## ZrB2 (P6/mmm, Z = 1)
Measured results
cell volume V: 31 Å³

## PrSi2 (ThSi2 type, I41/amd, Z = 4)
Measured results
cell volume V: 234 Å³

## ReB4 (hexagonal, puckered boron layers linked by B2 dumbbells, P63/mmc, Z = 2, 300 K, synchrotron powder XRD)
Measured results
cell volume V: 80 Å³

## Cs2Cr3O10 (Pbca, 120 atoms per cell, 293 K, diffraction)
Measured results
cell volume V: 2240 Å³

## Ba2FeMoO6 (double perovskite, Fm-3m, 40 atoms per cell, polycrystal)
Measured results
cell volume V: 526 Å³

## SiO2 (quartz, P3121, 9 atoms per cell, 298 K)
Measured results
cell volume V: 113 Å³

## RbBr (rock salt, Fm-3m, Z = 4)
Measured results
cell volume V: 326 Å³

## SnTe (Fm-3m, 8 atoms per cell, diffraction)
Measured results
cell volume V: 252 Å³

## TbNi2B2C (I4/mmm, Z = 2, 295 K, neutron diffraction)
Measured results
cell volume V: 132 Å³

## UNi5 (UNi5 type (AuBe5 type), cubic, F-43m, Z = 4, X-ray diffraction)
Measured results
cell volume V: 312 Å³

## C14H10CuN2O8 (P-1, 35 atoms per cell, 180 K, diffraction)
Measured results
cell volume V: 328 Å³

## RbCd13 (Fm-3c, 112 atoms per cell)
Measured results
cell volume V: 2650 Å³

## BaMg2Bi2 (P-3m1, 5 atoms per cell, diffraction)
Measured results
cell volume V: 168 Å³

## YTiGe (P4/nmm, 6 atoms per cell, powder X-ray diffraction)
Measured results
cell volume V: 124 Å³

## MnCuSb (F-43m, 12 atoms per cell, X-ray powder diffraction)
Measured results
cell volume V: 226 Å³

## SrFe12O19 (magnetoplumbite, P63/mmc, Z = 2)
Measured results
cell volume V: 691 Å³